Simulation summary

cubic Fe6 Mn1 N2 Ni1 in Fm-3m by DFT-r2SCAN -> calculated density 7.25 g/cm^3, energy above the convex hull of competing phases 124 meV atom⁻¹, E_coh 4.60 eV per atom, DOS at E_F 0.68 per eV per atom
rhombohedral I6 Li2 Te1 in R-3 by r2SCAN+rVV10 -> lightest principal electron mass 1.68 m_0, largest principal value of the conduction-band effective mass tensor 3.76 m_0, electron density-of-states effective mass 8.74 m_0, energy separation to the next conduction band at the CBM 0.12 eV, closest approach in energy of the next band to the lowest conduction band in the vicinity of the CBM 0.00 eV, minimum eigenvalue of the hole effective-mass tensor 1.66 m_0
SnO doped to 10^19.63 cm⁻³ with sodium and grown at 200 °C with the anion chemical potential a fraction 1 of the way from the anion-poor to the anion-rich limit by VASP (PBEsol with hybrid band edges) -> log10 of the p-type carrier density in 1/cm³ 19.51, log₁₀ of the concentration of compensating charges in cm⁻³ 13.43
MoSiTe3 in R-3 by r2SCAN linear response, Monte Carlo -> AFM transition temperature T_N from linear-response J_ij 204 K
rock-salt CaSe in Fm-3m by DFT-PBE -> cell volume per atom 26.5 Å^3/atom
trigonal Cl6 Li2 Sn1 in P-31m by r2SCANh -> theoretical band gap E_g 3.40 eV
WSe2: monolayer WSe2 with 2 O added and 1 Se removed, structure 2ec58f by our DFT code (PBEsol) -> E − E_initial -0.19 eV
cubic Al3 Rh1 in Pm-3m by DFT (LDA) (remark: doubtful) -> avg. Fermi velocity v_F 6.016 10⁵ m/s
rock-salt HfN in Fm-3m, +2% uniaxial strain along [001] by DFT-r2SCAN -> lowest q = 0 optical phonon frequency ν_opt (minus sign if imaginary) 436.6 cm^-1
B1 CsI by DFT-PBEsol -> ν (Hill average) 0.307, polycrystalline longitudinal sound velocity 2.030 km s⁻¹, transverse sound velocity v_t of the polycrystalline aggregate 1.071 km s⁻¹, θ_D^el 93.22 K [measured: CsI (CsCl type, Pm-3m): Poisson's ratio 0.26, longitudinal speed of sound 2.225 km/s (286 K, Hill average of single-crystal elastic constants, ultrasonic pulse), transverse speed of sound 1.276 km/s (286 K, Hill average of single-crystal elastic constants, ultrasonic pulse), Debye temperature 120 K (calorimetric)]
UIrPtGaSi in P4/nmm by DFT-r2SCAN -> magnetization M 0.00 Bohr magnetons per atom
tetragonal Al2 As1 P1 in P-4m2, (1+1) SL by GFN1-xTB (tight binding) -> cell volume per atom 21.5 Å^3/atom
rhombohedral Cs1 O2 Tl1 in R-3m by r2SCANh -> magnetization M 0.00 Bohr magnetons per atom
monoclinic In1 Rb3 S3 in C2/m by r2SCAN+rVV10 -> magnetization M 0.00 Bohr magnetons per atom
orthorhombic Cl1 H2 S1 Tl1 in Pmma by DD-r2SCANH with spin-orbit coupling -> theoretical band gap E_g 4.35 eV
TlPbBi in P-6m2 by PBEsol with the coupling to phonons -> Sommerfeld constant γ 7.14 mJ/(mol K²)
monoclinic SrSO4·H2O in C2/c by r2SCAN+rVV10 -> cell volume per atom 13.8 Å^3/atom
NbIr in P4/mmm by DFT-PBEsol -> cell volume per atom 15.6 Å^3/atom [measured: volume 15.65 Å³/atom (diffraction)]
trigonal Al3 Li1 O9 Ti2 in P-3 by DFT-r2SCAN -> calculated density 3.90 g/cm^3, energy above the convex hull of competing phases 55 meV atom⁻¹, E_coh 6.34 eV per atom
BaCaPb in Pnma by DFT-HSE06 -> theoretical lowest direct bandgap 0.67 eV
L12 YPt3 by PET-MAD-S 1.6 (machine-learned potential) -> polycrystalline longitudinal sound velocity 3.905 km s⁻¹, transverse sound velocity v_t of the polycrystalline aggregate 2.065 km s⁻¹, θ_D^el 265.6 K
monoclinic Fe9 O16 Sr3 in Cm by DFT-r2SCAN -> E_f -1.87 eV per atom
ThCl4 in I422 by r2SCAN+rVV10 -> cell volume per atom 25.1 Å^3/atom [measured: ThCl4 (I41/amd): volume 26.88 Å³/atom (diffraction)]
tetragonal Ge1 Si1 Sn2 in P-4m2, biaxially strained by +1.2% in the (001) plane by DFT (LDA) -> strain energy 2.520 meV atom⁻¹, average in-plane stress (tensile positive) 1.246 GPa